Simulation summary

Formula; Symmetry; Case; Functional; Remark; Result; measured
Mg6CdZnO8; P4/mmm; substitutional Li impurity at the Zn site, in the growth that favours it most; r2SCAN with HSE06 band edges; -; formation energy with Fermi level in mid gap -0.96 eV; -
BiSbF8; P2_1/m; -; r2SCAN+rVV10; -; "electron mass within layers 0.75 m_e; electron density of states mass 0.89 m_e; effective density of conduction states at 300 K 2.1e+19 per cm³; distance to the next conduction band 0.66 eV; hole mass 5.5 m_e; hole mass within layers 3.8 m_e"; -
Sr3Si8P14; P2_1/c; -; DFT-r2SCAN; -; "shear modulus 38.2 GPa; Young's modulus 93.6 GPa; Poisson ratio 0.22; density 2.83 g/cm³; hydrostatic bulk modulus 55.8 GPa; universal anisotropy index 0.30"; -
BaPdUO6; P-31c; -; r2SCAN + SOC; -; "valence spin splitting 0.00 meV; valence spin splitting coefficient α 0.00 eV Å; conduction spin splitting 0.00 meV; conduction spin splitting coefficient α 0.00 eV Å"; -
LaGa2; I41/amd; -; DFT-r2SCAN; -; "interband ε2 (0.5 eV) 23; interband ε2 (0.75 eV) 15; interband ε2 (1 eV) 14; interband ε2 (1.25 eV) 13; interband ε2 (1.5 eV) 15; interband ε2 (2 eV) 18"; -
hcp Ru; P6_3/mmc; -1.5% uniaxial strain along [0001]; DFT (LDA); -; volume 13.0 Å³/atom; unstrained Ru (P63/mmc): volume 13.55 Å³/atom (diffraction)
Zr2Cu contact to β-Ga2O3(100); -; -; r2SCAN with HSE06 band edges; this method failed its lab check; "electron barrier 0.01 eV; hole barrier 4.17 eV"; -
Er2Fe17C3; R-3m; -; DFT-r2SCAN; -; "shear modulus 82.3 GPa; Young's modulus 210 GPa; Poisson ratio 0.27; density 8.06 g/cm³; hydrostatic bulk modulus 155 GPa; universal anisotropy index 0.04"; -
NdCuGa3; I4mm; -; DFT-r2SCAN; -; "absorption of a small sphere in water (400 to 700 nm) 12 μm²/μm³; absorption of a small sphere in water (700 to 1350 nm) 4.5 μm²/μm³"; -
Bi(0001) (R-3m) on MoSe2(0001) (P6_3/mmc); -; -; r2SCAN+rVV10; -; "shortest distance across 3.48 Å; interface dipole -0.42 eV"; -
LiBF4; P3121; -; DFT-r2SCAN; signs depend on the cell's orientation; second-harmonic coefficient (d11) 0.07 pm/V; -
spinel ZnGa2O4; -; -; r2SCAN+rVV10; -; calculated least direct gap 3.42 eV; -
(10-11) Ir2Rh surface; P-3m1; 11.0 Å film; DFT-HSE06; -; calculated band gap 0.00 eV; -
HgCrTeO6; C2/c; -; DFT-r2SCAN; -; "mean Bader charge (Hg) 1.21 e; mean Bader charge (Cr) 2.06 e; mean Bader charge (Te) 3.39 e; mean Bader charge (O) -1.11 e"; -
rock-salt TaN; -; -; DFT-r2SCAN; -; "density of states within about 0.2 eV of the Fermi level 0.403 states/eV per atom; mean Fermi velocity 9.928 10⁵ m/s; shear modulus (Hill average) 116.4 GPa; Young's modulus (Hill average) 314.6 GPa; elastic constant C11 758.3 GPa; elastic constant C12 150.9 GPa"; TaN (hcp): Young's modulus 575.6 GPa
AlIn2GaO6; P-6m2; -; DFT-r2SCAN; without LO-TO splitting; highest zone-center phonon frequency 739 cm-1; -